compound  space group  case  theory  longitudinal sound speed in the polycrystalline material [km/s]  transverse elastic wave velocity in the polycrystal [km/s]  elastic Debye temperature θD [K]  measured
Cr₃Si (trichromium silicide)  Pm3̄n, no. 223  -  PET-OMAD-S (machine-learned potential)  8.124  4.776  705.9  Cr3Si (Pm-3n): Debye temperature 439 K (film, from parallel-resistor fit to resistivity curve, Bloch-Grüneisen resistivity fit)
half-Heusler HfPtGe  -  uniaxial [001] strain of +1.6%  DFT (PBEsol)  4.381  2.245  280.0  -
alpha-germanium(II) telluride  -  uniaxial [11̄00] strain of -1%  DFT (PBEsol)  3.753  2.303  255.1  unstrained GeTe (R3m): longitudinal speed of sound 2.98 km/s (polycrystal, 300 K, resonant ultrasound), transverse speed of sound 1.8 km/s (polycrystal, resonant ultrasound spectroscopy); unstrained GeTe (rhombohedral, R3m): Debye temperature 215.3 K (ceramic, 300 K, from elastic constants, derived from ultrasonic sound velocities)
AgCuAl  F4̄3m, no. 216  -  PET-OMat-S (machine-learned potential)  3.838  0.947  124.6  -
Be₃HgS₄  P4̄3m, no. 215  -  DFT (PBEsol)  5.607  3.002  390.6  -
Li₄Zn₃CdAs₄  P4̄3m, no. 215  -  DFT (PBEsol)  4.757  2.854  360.2  -
rock-salt yttrium monosulphide  Fm3̄m, no. 225  -  PET-OMAD-S (machine-learned potential)  5.518  2.870  350.5  longitudinal speed of sound 5.794 km/s (single crystal, isotropic average of ultrasonic single-crystal elastic constants), transverse speed of sound 3.18 km/s (from the elastic constants, on a single crystal), Debye temperature 358 K (single crystal, calorimetric, low-temperature specific heat)
TiRu  Pm3̄m, no. 221  in the unit cell of HfRu  SevenNet-0 (machine-learned potential)  4.224  1.508  197.9  -
TaTiRh₆  Fm3̄m, no. 225  -  DFT-LDA  6.339  3.603  498.0  -
indium monoantimonide-I  -  under 2 GPa  PET-OMAD-S (machine-learned potential)  3.590  1.925  199.4  InSb (F-43m) at ambient pressure: longitudinal speed of sound 3.59 km/s (293 K), transverse speed of sound 1.91 km/s (293 K); InSb (zincblende, F-43m) at ambient pressure: Debye temperature 208 K (from elastic constants, referred to 0 K)
Cu₃Sn  Pm3̄m, no. 221  -  PET-OMAD-S (machine-learned potential)  4.138  1.928  269.3  -
CsCl-type RhY  -  -  DFT (PBEsol)  4.572  2.142  267.4  -
AgCuIn  F4̄3m, no. 216  -  PET-OMat-S (machine-learned potential)  3.259  1.245  155.2  -
Ga₅AlN₆  Cm, no. 8  -  DFT (PBE)  7.607  4.401  643.1  -
3C-gallium monophosphide  -  (111)-plane biaxial strain: -2%  DFT (PBEsol)  6.277  3.549  436.8  unstrained GaP (F-43m): longitudinal speed of sound 6.33 km/s, transverse speed of sound 3.75 km/s; unstrained GaP (cubic, F-43m): Debye temperature 445 K (300 K)
c-elemental silicon  -  -  PET-OMAD-S (machine-learned potential)  8.176  4.671  568.8  longitudinal speed of sound 8490 m/s (typical value), transverse speed of sound 5.4 km/s, Debye temperature 630 K (approximate value)
Al₂PAs  P4̄m2, no. 115  (001)-plane biaxial strain: +2%  DFT (PBEsol)  6.554  3.744  441.9  -
Heusler ScPd2Al  Fm-3m  -  PET-OMAD-S (machine-learned potential)  4.873  2.146  288.3  -
ScCu  Pm3̄m, no. 221  in the unit cell of ScAu  PET-OMAD-S (machine-learned potential)  4.503  2.540  316.1  -
galena (lead monosulfide)  Fm3̄m, no. 225  initial structure: rock salt  DFT-LDA  3.793  2.105  238.5  longitudinal speed of sound 3.77 km/s (galena), transverse speed of sound 1840 m/s (cubic, 298 K), Debye temperature 225 K (NaCl type, calorimetric)
VRuSi  F4̄3m, no. 216  -  MACE-MPA-0 (machine-learned potential)  6.443  3.012  401.4  -
B2 IrAl  Pm-3m  at 10 GPa  PET-OMAD-S (machine-learned potential)  5.660  3.070  435.6  -
cubic strontium difluoride  Fm3̄m, no. 225  under 12 GPa  PET-OMAD-S (machine-learned potential)  6.033  2.845  395.1  SrF2 (cubic, Fm-3m) at ambient pressure: Debye temperature 378 K (single crystal); SrF2 (fluorite, Fm-3m) at ambient pressure: longitudinal speed of sound 5.435 km/s, transverse speed of sound 2.857 km/s (298 K, Hill average of single-crystal constants, ultrasonic pulse)
cubic zinc monoselenide  -  -  DFT (PBEsol)  4.418  2.333  275.4  longitudinal speed of sound 4.58 km/s, transverse speed of sound 2.46 km/s, Debye temperature 278.5 K (from elastic constants, ultrasonic elastic constants at low temperature)
rock-salt lanthanum monoantimonide  -  -  MACE-MPA-0 (machine-learned potential)  3.869  2.267  228.0  Debye temperature 211 K
zinc-blende SnGe  -  (001)-plane biaxial strain: +1.5%  DFT (PBEsol)  4.035  2.341  251.9  -
rock-salt barium monosulfide  Fm3̄m, no. 225  (110)-plane biaxial strain: -0.8%  DFT (PBEsol)  4.354  2.457  257.5  -
LiMg₂Ag₃  P3̄m1, no. 164  -  DFT (PBEsol)  3.986  2.012  261.5  -
K3AuO  Pm-3m  -0.5% biaxial strain in the (001) plane  DFT (PBEsol)  3.146  1.810  197.6  -
B2 ScCd  -  -  PET-MAD-S 1.6 (machine-learned potential)  4.349  2.439  288.2  -
BaSr2Al3Si3H3  R3  -  DFT (PBEsol)  5.629  3.478  427.6  -
A15 Mo3Si  Pm-3n  -  DFT (PBEsol)  7.065  3.911  533.2  Debye temperature 560 K (polycrystal, calorimetric, low-temperature specific heat)